DFT results

According to Tersoff (force field), GeSi5 in P3m1 (+2.4% uniaxial strain along [11-20]) has a volume of 21 Å³ per atom.

According to DFT-r2SCAN, ScRhCu2 in P4mm has a volume of 14 Å³ per atom.

At the DFT-PBEsol level, NaLi3H4 in Pm-3m shows a volume of 10 Å³ per atom.

According to DFT-HSE06, NaBiW2O8 in I-4 has a volume of 13 Å³ per atom.

According to DFT-r2SCAN, Li4SbS4 in Cmcm has a volume of 20 Å³ per atom.

According to DFT-r2SCAN, Sn8GePb7 in P-4 has a volume of 37 Å³ per atom.

At the DFT-r2SCAN level, Zr3B2CS2 in P3m1 shows a volume of 15 Å³ per atom.

At the DFT-r2SCAN level, FeRuIrGe in F-43m shows a volume of 14 Å³ per atom.

As measured, CuCoO2 (R-3m) has a volume of 10.05 Å³/atom (diffraction). According to DFT-PBEsol, delafossite CuCoO2 has a volume of 10 Å³ per atom.

At the DFT-r2SCAN level, Li3CaVN3 in R-3 shows a volume of 11 Å³ per atom.

At the r2SCAN+rVV10 level, Li2Pb2US6 in C2/m shows a volume of 24 Å³ per atom.

At the DFT-PBEsol level, rock-salt MgSe in Fm-3m shows a volume of 20 Å³ per atom.

Measurements on Y5Mo2O12 (C2/m) find a volume of 13.10 Å³/atom (diffraction). At the r2SCAN+U level, Y5Mo2O12 in P21/m shows a volume of 13 Å³ per atom.

At the r2SCAN+U+rVV10 level, KPbCoBr5 in C2/c shows a volume of 35 Å³ per atom.

In the lab, CrB2 (P6/mmm) shows a volume of 7.82 Å³/atom (diffraction). At the DFT-r2SCAN level, chromium diboride (CrB2) in Pmmn shows a volume of 8 Å³ per atom.

At the DFT-r2SCAN level, MnFe14Si in Cmmm shows a volume of 12 Å³ per atom.

According to MACE-MPA-0 (machine-learned potential), BaCdS2O8 in R-3 has a volume of 14 Å³ per atom.

At the DFT-r2SCAN level, ErRhSi in Pnma shows a volume of 17 Å³ per atom.

According to DFT-r2SCAN, Mg3CoNiAl in F-43m has a volume of 16 Å³ per atom.

According to DFT-r2SCAN, Ba2SrPd2 in Immm has a volume of 35 Å³ per atom.

At the DFT-r2SCAN level, Na2MnSe3 in C2/m shows a volume of 22 Å³ per atom.

According to DFT-r2SCAN, FePdP in P-62m has a volume of 14 Å³ per atom.

According to r2SCAN+rVV10, AgTeCl5 in Cc has a volume of 28 Å³ per atom.

At the SevenNet-0+D3(BJ) (machine-learned potential) level, Sc4AlIn3O12 in P-1 shows a volume of 11 Å³ per atom.